The atomic electron affinity of Au is 223 kJ/mol.

F has an atomic electron affinity of 328 kJ/mol.